When RaKP (Pnma, No. 62) is calculated with r²SCAN+rVV10, the theoretical direct gap Eg^dir is 0.82 eV and the theoretical band gap in the presence of spin-orbit coupling is 0.73 eV.
We ran HSE06 on IrAcF7 (P21, No. 4) and found that its theoretical direct gap Eg^dir is 2.24 eV.
When EuCl2F (C2/c, No. 15) is calculated with HSE06, the theoretical direct gap Eg^dir is 1.96 eV.
We ran r2SCAN on Sc2VO4(AsO4) (I-4m2) and found that its theoretical direct gap Eg^dir is 3.55 eV.
When In2K3RbCl6 (C2/m, No. 12) is calculated with HSE06, the theoretical direct gap Eg^dir is 4.24 eV and the theoretical band gap in the presence of spin-orbit coupling is 4.19 eV.
When Gd3Si6N11 (P4bm) is calculated with HSE06, the theoretical direct gap Eg^dir is 4.14 eV.
Experimentally, ZnGeAs2 (I-42d) has a band gap of 1.15 eV. When chalcopyrite zinc germanium arsenide is calculated with r²SCANh, the theoretical direct gap Eg^dir is 1.13 eV.
When ordered SrSe0.5S0.5 (R-3m, No. 166) is calculated with HSE06, the theoretical direct gap Eg^dir is 3.73 eV.
When beryllium phosphide (Be3P2) (P63/mmc, No. 194) is calculated with HSE06, the theoretical direct gap Eg^dir is 2.72 eV.
As measured, NbSbO4 (Pna21) has a band gap of 3.1 eV (powder) and a band gap of 3.12 eV (powder). We ran GW (G₀W₀@r²SCAN) on stibiocolumbite (NbSbO4) and found that its theoretical direct gap Eg^dir is 4.30 eV, its quasiparticle renormalization factor Z at the VBM is 0.77, its quasiparticle weight at the conduction band minimum is 0.78, its theoretical band gap in the presence of spin-orbit coupling is 4.12 eV and its theoretical lowest direct energy gap with spin–orbit effects is 4.29 eV.
Measurements on CoSb3 (Im-3) find a band gap of 0.23 eV (skutterudite). We ran HISS on CoSb3 (Im-3) (on the r2SCAN structure) and found that its theoretical direct gap Eg^dir is 1.05 eV.
When Ba2UPuO6 (I4/m) is calculated with HSE06, the theoretical direct gap Eg^dir is 2.49 eV.
When In5TlS8 (C2/m, No. 12) is calculated with HSE06, the theoretical direct gap Eg^dir is 2.67 eV and the theoretical band gap in the presence of spin-orbit coupling is 2.60 eV.
We ran HSE06 on RaTiAs2O8 (C2/m, No. 12) and found that its theoretical direct gap Eg^dir is 4.43 eV, its theoretical band gap in the presence of spin-orbit coupling is 4.41 eV and its theoretical lowest direct energy gap with spin–orbit effects is 4.43 eV.
We ran HSE06 on MgCs2Br2Cl2 (I4/mmm, No. 139) and found that its theoretical direct gap Eg^dir is 5.72 eV.
As measured, ZnSnO3 (R-3) has an optical gap of 3.7 eV (at an unstated temperature, by optical absorption). We ran HSE06 on ilmenite-type ZnSnO3 (R-3) and found that its theoretical direct gap Eg^dir is 3.50 eV, its ρ is 6.75 g/cm^3 and its ΔE vs. competing phases is 60 meV per atom.
We ran HSE06 on MoAl6Sr4O16 (I-4m2, No. 119) and found that its theoretical direct gap Eg^dir is 5.09 eV and its theoretical band gap in the presence of spin-orbit coupling is 5.09 eV.
When RhRbS2 (R-3m, No. 166) is calculated with HSE06, the theoretical direct gap Eg^dir is 2.38 eV and the theoretical band gap in the presence of spin-orbit coupling is 2.19 eV.
In the lab, WO3 (P21/c) shows a smallest direct gap of 3.5 eV (direct optical gap, photoelectrochemical). In the lab, WO3 (monoclinic, P21/c) shows a density of 7.2 g/cm³. When tungsten(VI) oxide (WO3) (Cc, No. 9) is calculated with PBE0, the theoretical direct gap Eg^dir is 5.41 eV, the ρ is 5.74 g/cm^3 and the ΔE vs. competing phases is 21 meV per atom.
When CuGdBaTe3 (Cmcm, No. 63) is calculated with HSE06, the theoretical direct gap Eg^dir is 1.46 eV and the theoretical band gap in the presence of spin-orbit coupling is 0.95 eV.
We ran HSE06 on PbMn3C4O12 (R32, No. 155) and found that its theoretical direct gap Eg^dir is 5.06 eV and its theoretical band gap in the presence of spin-orbit coupling is 4.33 eV.
When Ta2EuO6 (Pnma, No. 62) is calculated with HSE06, the theoretical direct gap Eg^dir is 0.92 eV.
When CdGa2S4 (I-4) is measured, the smallest direct gap is 3.25 eV (thiogallate, 300 K, forbidden transition, optical) and the band gap is 3.44 eV (defect chalcopyrite, 298 K). When defect chalcopyrite cadmium thiogallate (I-4, No. 82) is calculated with HSE06, the theoretical direct gap Eg^dir is 3.30 eV and the theoretical band gap in the presence of spin-orbit coupling is 3.27 eV.
We ran HSEsol on RbYTe2O6 (Pnma, No. 62) and found that its theoretical direct gap Eg^dir is 4.20 eV.
We ran HSE06 on ordered Mg0.5Cd0.5S (R3m, No. 160) and found that its theoretical direct gap Eg^dir is 2.95 eV and its theoretical band gap in the presence of spin-orbit coupling is 2.94 eV.
We ran r2SCAN on Mo2Ba3O9 (R-3c, No. 167) and found that its theoretical direct gap Eg^dir is 3.19 eV.
When In3Y2ErTe6 (C2/m, No. 12) is calculated with HSE06 (remark: 4f levels left out), the theoretical direct gap Eg^dir is 0.91 eV.
We ran HSE06 on Sr2LiBrO6 (Fm-3m, No. 225) and found that its theoretical direct gap Eg^dir is 2.76 eV.
We ran r²SCAN+rVV10 on Tl4SrCl6 (R-3c) and found that its theoretical direct gap Eg^dir is 3.99 eV and its theoretical band gap in the presence of spin-orbit coupling is 3.44 eV.
When BeGeP2 (Pmma, No. 51) is calculated with HSE06, the theoretical direct gap Eg^dir is 0.23 eV.
We ran HSE06 on KSbSe2 (P-1, No. 2) and found that its theoretical direct gap Eg^dir is 2.10 eV and its theoretical band gap in the presence of spin-orbit coupling is 2.02 eV.
When Cd3O2Cl2 (P21/c) is calculated with HSE06, the theoretical direct gap Eg^dir is 2.84 eV and the theoretical band gap in the presence of spin-orbit coupling is 2.68 eV.